Reported measurements

LaNiAsO (P4/nmm, 8 atoms per cell, powder, X-ray diffraction) | experimental | volume of the conventional unit cell 139.2 Å³, or 17.40 Å³ per atom